When TiTaSe₄(001) surface (P2/m) is calculated with r²SCAN+rVV10, the WF is 5.10 eV.

We ran r²SCAN+U on the (112) surface of orthorhombic CrVO4 (Cmcm) (ending in half a plane of O over half a plane of O and O) and found that its theoretical surface bandgap Eg is 0.79 eV.

When Cd₄Te₃Se (P4̄3m) is calculated with G0W0 with spin-orbit coupling, the theoretical band gap Eg is 1.39 eV.

We ran LDA on Al₄Sb₃As (R3̄m) and found that its lowest optical phonon frequency at Γ (imaginary shown as negative) is 59.84 cm-1.

When Hf₄PtN₂ (Cmcm) is calculated with r2SCAN, the atomic volume is 15.2 Å^3/atom.

We ran r²SCAN+U on Na₂NiCoF₈ (Cmmm) and found that its atomic volume is 12.3 Å^3/atom.

When defect chalcopyrite ZnAl₂Se₄ is calculated with HSE06, the theoretical Eg (direct) is 3.30 eV, the theoretical energy gap including spin-orbit interaction is 3.17 eV and the theoretical Eg^dir (with SOC) is 3.17 eV. Experimentally, it has a band gap of 3.52 eV (at 13 K, by optical spectroscopy, on a single crystal) and a band gap of 3.52 eV (13 K, optical energy gap).

We ran PBEsol+DMFT on Pt4Mn3Fe (I4/mmm) (on the lattice of Ni4Mn3Fe) and found that its long-time d-shell moment in the paramagnet (maximum over sites) is 2.912 Bohr magnetons and its largest instantaneous d-shell magnetic moment is 3.219 Bohr magnetons.

We ran r²SCAN+rVV10 on La₄Cu₃Sb₈ (P4̄m2) and found that its plasma energy ħω_p is 4.21 eV, its vF,rms is 7.34 ×10⁵ m/s, its product of resistivity and mean free path is 23.7 ×10⁻¹⁶ Ω m², its min. plasma freq. is 0.96 eV, its Drude plasma energy (maximum over directions) is 5.11 eV and its ρ0λ along the best axis is 16.3 ×10⁻¹⁶ Ω m².

When C₇H₁₀O₆ (P2₁) is calculated with r²SCAN+rVV10, the elastic modulus c46 is 2.1 GPa.

We ran r²SCAN+U+rVV10 on Cs₂NaMoCl₆ double perovskite and found that its distance to the convex hull is 0.0 meV per atom and its density is 3.56 g/cm³.

When Be₂CdSe₃(010) surface (Fdd2) (11.6 Å slab) is calculated with r2SCAN, the surface ionization potential is 5.95 eV.

We ran r2SCAN on Hf₂MnIr (P4/mmm) and found that its L* is 78, its redness (a*) is 0.00, its b* (CIELAB color) is 0.00 and its C*ab is 1.

When rhombohedral BaTiO₃(112̄0) with an orthorhombic TaB(010) overlayer is calculated with r²SCAN+rVV10, the shortest film–substrate distance is 1.90 angstrom and the interface dipole potential is 0.89 eV.

When hexagonal GaN(112̄0) with a cubic BN(110) overlayer is calculated with r²SCAN+rVV10, the ideal work of separation is 0.84 J/m^2, the shortest film–substrate distance is 1.56 angstrom and the interface dipole potential is 0.51 eV.

We ran r2SCAN on Zr₄O₅N₂ (P1) and found that its elastic modulus c45 is -28.0 GPa, its elastic modulus c46 is 1.3 GPa and its elastic modulus c56 is -4.2 GPa.

We ran r²SCAN+rVV10 with HSE06 band edges on Nb replacing Hf in Ba₂HfSe₂S₂ (I4/mmm) (remark: further charges may be stable) and found that its ε(+/0) − Ev is 0.85 eV and its donor ionization energy (+/0) is 0.55 eV.

We ran r2SCAN on L12 TiPd₃ (T/K = 600) and found that its phonon frequency at which cumulative κ_lat reaches 50% of the total is 99 cm-1 and its phonon frequency at which cumulative κ_lat reaches 90% of the total is 170 cm-1.

We ran r2SCAN on CaAlIrO6 (P-31c) and found that its atomic volume is 12.1 Å^3/atom.

We ran PBEsol on Ga (R3̄m) ((0001) plane strained biaxially by -2.25%) (remark: doubtful) and found that its energy relative to the unstrained structure is 8.373 meV per atom.

When I substituting for Se in a sheet of Ga2SeS (1 in 8) is calculated with r²SCAN+D4 (remark: doubtful: it includes the strain energy of another functional's geometry), the substitution energy is 1.80 eV.

When Rb₂Li₂CeS₄ (C2/m) is calculated with HSE06, the theoretical band gap Eg is 2.21 eV.

We ran r2SCAN on LiMnTeO₆ (P312) and found that its magnetic moment on the manganese atom is 2.25 Bohr magnetons and its magnetic moment on the oxygen atom is -0.10 Bohr magnetons.

We ran r2SCAN on Nb₃AuZn (P2₁3) and found that its ħω_p (intraband, unscreened) is 1.98 eV, its lowest plasmon energy is 16.37 eV, its plasmonic quality factor −ε1/ε2 at 633 nm is 0.17, its absorptance averaged over the solar spectrum in the opaque limit is 35 %, its visible transmittance T_vis at a film thickness of 10 nm is 16 % and its interband ε2 averaged over 800–2500 nm is 65.

We ran r2SCAN on Hf₂N₂Te (Immm) and found that its elastic modulus c11 is 240 GPa, its elastic modulus c12 is 90.2 GPa, its elastic modulus c13 is 69.8 GPa, its elastic modulus c22 is 243 GPa, its elastic modulus c23 is 69.7 GPa and its elastic modulus c33 is 184 GPa.

When (NH4)2Fe(SO4)2·6H2O (P21/c) is calculated with HSE06, the theoretical band gap Eg is 4.22 eV.

When CsScCrCl₆ (C2) is calculated with r²SCAN+U+rVV10, the atomic volume is 31.3 Å^3/atom.

We ran r²SCAN+rVV10 on rhombohedral NaScO₂(0001) with a trigonal SiO₂(101̄0) overlayer and found that its shortest film–substrate distance is 1.62 angstrom.

When Na3Mn4F12 (Im-3) is calculated with r²SCAN+U, the spontaneous magnetization is 0.88 T and the spin polarization at the Fermi level is 100 %.

We ran r²SCAN+rVV10 on Os(0001) on ZnGa2O4(001) (spinel structure) (remark: this method failed a lab check: a work of adhesion's change between two substrates) and found that its ideal work of separation is 1.37 J/m^2, its Wad (capped at 2γ_metal) is 1.37 J/m^2 and its Young's contact angle is 129 degrees.

We ran HSE06 on a thin film exposing the (010) face of ZrRuIn (thickness ≈ 12 Å, indexed as {001} in the underlying tetragonal cell, Cd substituted for the outermost In) and found that its WF is 3.45 eV.

We ran r2SCAN on MgRh₈Sn₂ (Immm) and found that its E_f is -0.18 eV per atom.